r2SCAN+rVV10 gives Rb2AuI5 (space group #107) a hole mass (in the ab plane) of 0.18 m_e and a hole mass (along c) of 2.4 m_e.
r2SCAN meta-GGA predicts that La3Ni (space group #63) has a volume of 30.3 Å³ per atom.
r2SCAN meta-GGA predicts that orthorhombic W2C (remark: without LO-TO splitting) has a highest zone-center phonon frequency of 734 cm⁻¹.
HSE06 + spin-orbit coupling predicts that holes in the valence band of CaLaGaO4 (space group #62) (remark: The holes are so heavy that they may hop rather than move in bands, which the calculation assumes) has a Seebeck coefficient at 300 K (doping 1e+18 per cm³) of 726 μV/K, a Seebeck coefficient at 300 K (doping 1e+19 per cm³) of 528 μV/K, a Seebeck coefficient at 300 K (doping 1e+20 per cm³) of 332 μV/K and a Seebeck coefficient at 300 K (doping 1e+21 per cm³) of 147 μV/K.
r2SCAN+rVV10 predicts that (PCl4)(ICl2) (space group #113) has a field gradient Vzz (P) of 0.084 ×10²¹ V/m², a field gradient's asymmetry (P) of 0.00, a field gradient Vzz (I) of 177 ×10²¹ V/m², a field gradient's asymmetry (I) of 0.01, a quadrupole coupling size (I) of 2946 MHz and a highest NQR line (I) of 884 MHz.
r2SCAN with HSE06 band edges gives Si(111) with a Ti3Rh5 overlayer (remark: this method failed its lab check) an electron barrier of 0.63 eV and a hole barrier of 0.49 eV.
r2SCAN+rVV10 predicts that C24H20N2O10Pb2 (space group #2) has a mean Bader charge (N) of -1.28 e, a mean Bader charge (H) of 0.17 e, a mean Bader charge (Pb) of 1.49 e, a mean Bader charge (C) of 0.36 e and a mean Bader charge (O) of -1.25 e.
r2SCAN meta-GGA gives ScCoIn (space group #63) a field gradient Vzz (Sc) of -0.73 ×10²¹ V/m², a field gradient's asymmetry (Sc) of 0.03, a quadrupole coupling size (Sc) of 3.86 MHz, a highest NQR line (Sc) of 0.828 MHz, a field gradient Vzz (Co) of 2.42 ×10²¹ V/m² and a field gradient's asymmetry (Co) of 0.09.
r2SCAN+rVV10 gives BaIn6Bi4 (space group #187) a resistivity times mean free path along worst axis of 46.3 ×10⁻¹⁶ Ω m².
r2SCAN+rVV10 predicts that the (100) surface of PbInTeI (space group C2/m) has a surface ionization energy of 4.44 eV.
r2SCAN+rVV10 gives KScP2S6 (space group Fdd2) a volume of 27.3 Å³ per atom.
r2SCAN meta-GGA gives NiPt3 (space group #123) a vibrational free energy (50 K) of 25 meV/atom, a vibrational free energy (100 K) of 21 meV/atom, a vibrational free energy (200 K) of -2 meV/atom, a vibrational free energy (298 K) of -35 meV/atom, a vibrational free energy (600 K) of -182 meV/atom and a vibrational free energy (1000 K) of -436 meV/atom.
r2SCAN meta-GGA gives TiTaCrCo (space group F-43m) a reflectance (450 nm) of 58 %, a reflectance (550 nm) of 58 %, a reflectance (633 nm) of 57 % and a reflectance (650 nm) of 57 %.
r2SCAN meta-GGA predicts that Ar migration by the interstitial mechanism in Si2N2O (orthorhombic, charge 0) (remark: this method missed its lab check) has a migration barrier (along [0 0 1]) of 0.81 eV.
r2SCAN meta-GGA predicts that Ga2Se2Te (space group #109) ((110) biaxial strain, ε = -3%) has a theoretical band gap of 1.97 eV.
r2SCAN with HSE06 band edges predicts that a H_i center in Li4WO5 (space group #2) (remark: further charges may be stable) has an emission width at 300 K (hole capture at charge 0) of 0.76 eV.
r2SCAN meta-GGA gives BaMgO2 (space group #63) a vibrational free energy (50 K) of 54 meV/atom, a vibrational free energy (100 K) of 51 meV/atom, a vibrational free energy (200 K) of 39 meV/atom, a vibrational free energy (298 K) of 18 meV/atom, a vibrational free energy (600 K) of -84 meV/atom and a vibrational free energy (1000 K) of -277 meV/atom.
r2SCAN meta-GGA predicts that Ba2PuTaO6 (space group Fm-3m) has an energy above hull of 9 meV/atom, a cohesive energy of 6.54 eV/atom, a density of 8.33 g/cm³ and a formation energy with spin-orbit coupling of -3.305 eV/atom.
DFT (PBEsol) gives Cs2Rb2Au2AsP (space group Pm) a formation energy of -0.46 eV per atom.
r2SCAN meta-GGA predicts that CsRb2BO3 (space group #59) has a volume of 20.4 Å³ per atom.
r2SCAN+rVV10 gives VOCl (space group Pmmn) a barrier to sliding of 4.26 meV/Å² and a barrier to sliding, at the harder gap if there are two of 4.26 meV/Å².
PET-OMAD-S (machine-learned potential) predicts that Sc3Ag2Ir (space group #164) has a bulk modulus of 113 GPa.
r2SCAN meta-GGA predicts that ScRhPtGa (space group #119) has a states at Fermi level with spin-orbit coupling of 0.24 per eV per atom.
As measured, TiAl (P4/mmm) has a formation enthalpy of -72.7 kJ/mol. OFR2 predicts that gamma-TiAl (space group #123) has a formation energy of -0.43 eV per atom.
rVV10 gives Zn2SiGeSe6 (space group #146) (uniaxial strain ∥ [0001]: -0.75%) a volume of 23.0 Å³ per atom.
Experimentally, ErAl2Ge2 (P-3m1) has a density of 6.032 g/cm³ (Al2CaSi2 type, X-ray density, powder XRD Rietveld). r2SCAN meta-GGA predicts that ErAl2Ge2 (space group #164) has a shear modulus of 40.5 GPa, a Young's modulus of 104 GPa, a Poisson ratio of 0.28, a density of 5.99 g/cm³, a hydrostatic bulk modulus of 79.9 GPa and a universal anisotropy index of 1.1.
HSE06 hybrid DFT predicts that Li2CrF6 (space group #14) has a theoretical least direct gap of 3.15 eV.
r2SCAN+rVV10 predicts that Tl2AgCdBr5 (space group #36) has an energy above hull of 24 meV/atom, a cohesive energy of 2.71 eV/atom, a density of 6.37 g/cm³ and a formation energy with spin-orbit coupling of -0.822 eV/atom.
r2SCAN meta-GGA predicts that RbMgAlH6 (space group #74) has a hole mass (along c) of 0.64 m_e, a hole mass (along a) of 1.5 m_e and a hole mass (along b) of 1.6 m_e.
r2SCAN meta-GGA predicts that Sr2CuWO6 (space group #12) has a net magnetic moment of 0.00 μB per atom.
r2SCAN meta-GGA gives CuGaMo2O8 (space group #15) a quadrupole coupling size (Ga) of 10.3 MHz, a highest NQR line (Ga) of 5.52 MHz, a field gradient Vzz (Mo) of 8.38 ×10²¹ V/m², a field gradient's asymmetry (Mo) of 0.69, a quadrupole coupling size (Mo) of 4.46 MHz and a highest NQR line (Mo) of 1.24 MHz.
r2SCAN meta-GGA gives Li3PaPu3S8 (space group #166) a nearest neighbours (Pa–S) of 2.70 Å, a nearest neighbours (Li–S) of 2.77 Å and a nearest neighbours (Pu–S) of 2.79 Å.